Computed values

Within G0W0@r2SCAN, BiMgNa (P4/nmm) (start: r²SCAN) is found to have a minimum direct G0W0 band gap (r2SCAN starting point) of 1.15 eV and an Eg,dir − Eg (G0W0 on r2SCAN) of 0.02 eV. NaIn2AlTe4 (I222) (start: r²SCAN) was studied in G0W0@r2SCAN, where its minimum direct G0W0 band gap (r2SCAN starting point) equals 2.13 eV and its Eg,dir − Eg (G0W0 on r2SCAN) equals 0.03 eV. In experiments on H3Y (P63cm), the optical gap is 2.66 eV (at room temperature, by optical transmission, on an epitaxial film). hcp H3Y (P63cm) was studied in G0W0@r2SCAN, where its minimum direct G0W0 band gap (r2SCAN starting point) equals 1.09 eV and its Eg,dir − Eg (G0W0 on r2SCAN) equals 0.00 eV. Within G0W0@r2SCAN, CrO4Zn (Cmcm) (start: r²SCAN) is found to have a minimum direct G0W0 band gap (r2SCAN starting point) of 3.85 eV and an Eg,dir − Eg (G0W0 on r2SCAN) of 0.00 eV. GeO4Sr2 (P21/c) (start: r²SCAN) was studied in G0W0@r2SCAN, where its minimum direct G0W0 band gap (r2SCAN starting point) equals 6.49 eV and its Eg,dir − Eg (G0W0 on r2SCAN) equals 0.00 eV. irarsite (AsIrS) (P213) (start: r²SCAN) was studied in G0W0@r2SCAN, where its minimum direct G0W0 band gap (r2SCAN starting point) equals 2.86 eV and its Eg,dir − Eg (G0W0 on r2SCAN) equals 0.61 eV. Bi2S2Te (R3m) (start: r²SCAN) was studied in G0W0@r2SCAN, where its minimum direct G0W0 band gap (r2SCAN starting point) equals 1.38 eV and its Eg,dir − Eg (G0W0 on r2SCAN) equals 0.02 eV. Within G0W0@r2SCAN, Al2As3In (Imm2) is found to have a minimum direct G0W0 band gap (r2SCAN starting point) of 2.14 eV and an Eg,dir − Eg (G0W0 on r2SCAN) of 0.00 eV. Within G0W0@r2SCAN, B2Na3O6Y (P21/c) is found to have a minimum direct G0W0 band gap (r2SCAN starting point) of 6.97 eV and an Eg,dir − Eg (G0W0 on r2SCAN) of 0.00 eV. Within G0W0@r2SCAN, Sr2CdWO6 (P21/c) is found to have a minimum direct G0W0 band gap (r2SCAN starting point) of 5.23 eV and an Eg,dir − Eg (G0W0 on r2SCAN) of 0.09 eV. ordered Ba0.5Sr0.5S2 (C2) (start: r²SCAN) was studied in G0W0@r2SCAN, where its minimum direct G0W0 band gap (r2SCAN starting point) equals 3.42 eV and its Eg,dir − Eg (G0W0 on r2SCAN) equals 0.02 eV. Within G0W0@r2SCAN, half-Heusler TiCoAs (F-43m) (start: r²SCAN) is found to have a minimum direct G0W0 band gap (r2SCAN starting point) of 2.22 eV and an Eg,dir − Eg (G0W0 on r2SCAN) of 0.61 eV. F2I2Sn (Cmce) (start: r²SCAN) was studied in G0W0@r2SCAN, where its minimum direct G0W0 band gap (r2SCAN starting point) equals 2.38 eV and its Eg,dir − Eg (G0W0 on r2SCAN) equals 0.00 eV. In2LiP2 (R-3m) (start: r²SCAN) was studied in G0W0@r2SCAN, where its minimum direct G0W0 band gap (r2SCAN starting point) equals 1.29 eV and its Eg,dir − Eg (G0W0 on r2SCAN) equals 0.00 eV. Mg2O4Ti (Cmmm) was studied in G0W0@r2SCAN, where its minimum direct G0W0 band gap (r2SCAN starting point) equals 5.59 eV and its Eg,dir − Eg (G0W0 on r2SCAN) equals 0.12 eV. Within G0W0@r2SCAN, ClLuO (P-3m1) is found to have a minimum direct G0W0 band gap (r2SCAN starting point) of 7.19 eV and an Eg,dir − Eg (G0W0 on r2SCAN) of 0.18 eV. BF4In (P213) was studied in G0W0@r2SCAN, where its minimum direct G0W0 band gap (r2SCAN starting point) equals 7.98 eV and its Eg,dir − Eg (G0W0 on r2SCAN) equals 0.00 eV. Within G0W0@r2SCAN, HNaO (P21) is found to have a minimum direct G0W0 band gap (r2SCAN starting point) of 7.46 eV and an Eg,dir − Eg (G0W0 on r2SCAN) of 0.15 eV. Within G0W0@r2SCAN, double perovskite Ba2InO6Sb is found to have a minimum direct G0W0 band gap (r2SCAN starting point) of 3.09 eV and an Eg,dir − Eg (G0W0 on r2SCAN) of 0.00 eV. Within G0W0@r2SCAN, Na2Li2CaP2 (R-3m) (start: r²SCAN) is found to have a minimum direct G0W0 band gap (r2SCAN starting point) of 2.61 eV and an Eg,dir − Eg (G0W0 on r2SCAN) of 0.17 eV. Within G0W0@r2SCAN, O3Rb2Zr (Cmcm) (start: r²SCAN) is found to have a minimum direct G0W0 band gap (r2SCAN starting point) of 5.85 eV and an Eg,dir − Eg (G0W0 on r2SCAN) of 0.04 eV. Within G0W0@r2SCAN, FePS (P21/c) (start: r²SCAN) is found to have a minimum direct G0W0 band gap (r2SCAN starting point) of 0.99 eV and an Eg,dir − Eg (G0W0 on r2SCAN) of 0.15 eV. Al2H3Rb2 (C2/m) (start: r²SCAN) was studied in G0W0@r2SCAN, where its minimum direct G0W0 band gap (r2SCAN starting point) equals 1.36 eV and its Eg,dir − Eg (G0W0 on r2SCAN) equals 0.02 eV. CsTaS3 (Cmc21) was studied in G0W0@r2SCAN, where its minimum direct G0W0 band gap (r2SCAN starting point) equals 1.56 eV and its Eg,dir − Eg (G0W0 on r2SCAN) equals 0.00 eV.